compound	symmetry	experimental value	method	volume [A^3/atom]
Hf2ZrGeO8	I-42m, no. 121	-	PBEsol	10.7
Zr3TiO8	Ia-3, no. 206	-	HSE06	10.8
InGaS2Se	Cm, no. 8	-	r2SCAN	25.2
Ba2NdRuO6	Fm-3m, no. 225	-	r2SCAN	15.4
chalcopyrite AgGaS2	I-42d	volume 21.15 Å³/atom (diffraction)	HSE06	21.7
YCo3NiSn6	Cm	-	MACE-MPA-0 (machine-learned potential)	19.2
AgGaGeSe4	I-4, no. 82	-	PET-OMat-S (machine-learned potential)	26.4
TaW4	P-1	-	PBEsol	16.0
Mn2FeInN	P4/mmm, no. 123	-	r2SCAN	13.0
SnGeSi6	Cm, no. 8	-	LDA	21.5
Mo2RhNi	Pmmn, no. 59	-	PBEsol	13.5
MgSc3Au2	P4/mmm, no. 123	-	PBEsol	20.0
Na2LiAsSe4	I-4, no. 82	-	WC	25.2
Ba2MnTe3	Cmcm, no. 63	Ba2MnTe3 (Pnma): volume 36.36 Å³/atom (diffraction)	r2SCAN+rVV10	38.2
MgGaN	P4/nmm	-	BEEF-vdW	13.0
RbLiNp2Se4	Cmcm, no. 63	-	r2SCAN+rVV10	28.3